1. Na2PbRhF8 (P2/m): DFT-r2SCAN average volume per atom 14.9 Å³/atom
2. MnSn2F6 (C2/c): r2SCAN+U+rVV10 average volume per atom 17.5 Å³/atom
3. Eu2IrH6 (Fm-3m): DFT-r2SCAN average volume per atom 11.8 Å³/atom
4. Sc2OSe2 (Ibam): DFT-r2SCAN average volume per atom 18.2 Å³/atom
5. carbon dioxide phase III, P = 2 GPa: HSE06+D3 average volume per atom 12.9 Å³/atom; vs lab value: CO2 (Pa-3) at ambient pressure: volume 14.82 Å³/atom (150 K, diffraction)
6. CdAsO2Cl (P21/m): SevenNet-0+D3(BJ) (machine-learned potential) average volume per atom 17.1 Å³/atom
7. Hf5N2 (C2/c): r2SCAN+rVV10 average volume per atom 16.3 Å³/atom
8. SrIrCuGe2 (I-4m2): DFT-r2SCAN average volume per atom 19.0 Å³/atom